Simulation summary

C12H12O6P2 (P21/c)
functional: DFT-HSE06
computed direct band gap: 3.89 eV
computed SOC-corrected band gap: 3.83 eV

In2SeS (R3m)
functional: DFT-HSE06
computed direct band gap: 1.27 eV
computed SOC-corrected band gap: 1.26 eV

CuZnSi2O6 (C2/c)
functional: r2SCAN+U
computed direct band gap: 2.45 eV

C14H10N2O (P-1)
functional: DFT-HSE06
computed direct band gap: 3.69 eV
computed SOC-corrected band gap: 3.68 eV

NbO2F5 (Imm2)
functional: DFT-HSE06
computed direct band gap: 4.30 eV

CuSrSF (P4/nmm)
functional: DFT-HSE06
computed direct band gap: 2.88 eV
computed SOC-corrected band gap: 2.86 eV
experiment: band gap = 3.1 eV

Sc4In2O9 (P-3c1)
functional: DFT-HSE06
computed direct band gap: 5.43 eV

SrCrO4 (P21/c), on the r2SCAN structure
functional: HSE06 with spin-orbit coupling
computed direct band gap: 4.31 eV

UCa2Li3S6 (C2/m)
functional: DFT-r2SCAN
computed direct band gap: 1.53 eV
computed SOC-corrected band gap: 1.28 eV

mullite-type Al4Bi2O9
functional: DFT-HSE06
computed direct band gap: 4.04 eV

Sr6MnO8 (Fm-3m)
functional: r2SCAN+U
computed direct band gap: 2.20 eV

Li8N2Te (I41md)
functional: GW (G0W0@r2SCAN)
computed direct band gap: 4.07 eV
renormalisation factor Z at the valence-band maximum: 0.75
Z(CBM): 0.80
computed SOC-corrected band gap: 3.92 eV
computed minimum direct band gap with spin-orbit coupling: 4.03 eV

K2BaSb2 (R-3m)
functional: HSE06+D3
computed direct band gap: 0.34 eV
computed SOC-corrected band gap: 0.12 eV
D_calc: 4.34 g cm⁻³
E_hull (compound itself excluded from the hull): 66 meV atom⁻¹

Mg2K2AsP (Pmma)
functional: DFT-HSE06
computed direct band gap: 2.22 eV
computed SOC-corrected band gap: 2.13 eV
D_calc: 2.48 g cm⁻³
E_hull (compound itself excluded from the hull): 1 meV atom⁻¹

BaAg2MnBr8 (P-1)
functional: DFT-HSE06
computed direct band gap: 1.04 eV

C8H24N7Ta (C2/m)
functional: DFT-HSE06
computed direct band gap: 3.09 eV
computed SOC-corrected band gap: 3.07 eV
computed minimum direct band gap with spin-orbit coupling: 3.08 eV

FrYbCl3 (Pm-3m)
functional: DFT-HSE06
computed direct band gap: 2.90 eV
computed SOC-corrected band gap: 2.26 eV
computed minimum direct band gap with spin-orbit coupling: 2.26 eV

ZnAg2SiTe4 (I-4)
functional: GW (G0W0@r2SCAN)
computed direct band gap: 1.68 eV
renormalisation factor Z at the valence-band maximum: 0.77
Z(CBM): 0.78
computed SOC-corrected band gap: 1.51 eV
computed minimum direct band gap with spin-orbit coupling: 1.51 eV

lanthanum hafnium oxide (P21)
functional: DFT-HSE06
computed direct band gap: 5.99 eV
computed SOC-corrected band gap: 5.94 eV
D_calc: 7.90 g cm⁻³
E_hull (compound itself excluded from the hull): 44 meV atom⁻¹
experiment: La2Hf2O7 (amorphous): optical gap = 5.18 eV (film, indirect, as-grown, transmittance Tauc plot); La2Hf2O7 (pyrochlore, Fd-3m): density = 7.84 g/cm³

Ba3Sr2In2Se6 (R-3m)
functional: DFT-HSE06
computed direct band gap: 1.81 eV

AlFeCuS4 (P4122)
functional: DFT-HSE06
computed direct band gap: 0.54 eV

HoDy2Na3S6 (C2/m)
functional: DFT-HSE06
remark: 4f levels left out
computed direct band gap: 3.60 eV

Mo3Ru2Au3O15 (P3)
functional: DFT-r2SCAN
computed direct band gap: 0.21 eV

TlYS2O8 (P-3m1)
functional: DFT-r2SCAN
computed direct band gap: 5.52 eV
computed SOC-corrected band gap: 5.20 eV

Mg3Li2GeSi (R3m)
functional: DFT-r2SCAN
computed direct band gap: 0.99 eV

potassium trihydrogen selenite (Pbcn)
functional: r2SCAN+rVV10
computed direct band gap: 5.02 eV
experiment: optical gap = 4.88 eV (single crystal, 293 K, optical absorption edge)

AlGaSc2O6 (P31m)
functional: HSE06+D3
computed direct band gap: 5.53 eV
computed SOC-corrected band gap: 5.53 eV
D_calc: 4.55 g cm⁻³
E_hull (compound itself excluded from the hull): 12 meV atom⁻¹

KInAl2Cl8 (R-3)
functional: DFT-HSE06
computed direct band gap: 5.20 eV
computed SOC-corrected band gap: 5.13 eV

TiAgF6 (P-1)
functional: DFT-HSE06
computed direct band gap: 2.98 eV
computed SOC-corrected band gap: 2.93 eV

AlBeMgCuS4 (P21)
functional: DFT-HSE06
computed direct band gap: 3.61 eV

CsCrP2O8 (C2/m)
functional: DFT-HSE06
computed direct band gap: 0.41 eV

lithium tantalate (Pnma)
functional: DFT-HSE06
computed direct band gap: 4.27 eV
computed SOC-corrected band gap: 4.27 eV
computed minimum direct band gap with spin-orbit coupling: 4.27 eV
experiment: LiTaO3 (R3c): smallest direct gap = 4.9 eV (298 K); LiTaO3 (near-stoichiometric ferroelectric LiTaO3, R3c): optical gap = 4.7 eV (UV-visible-NIR absorption)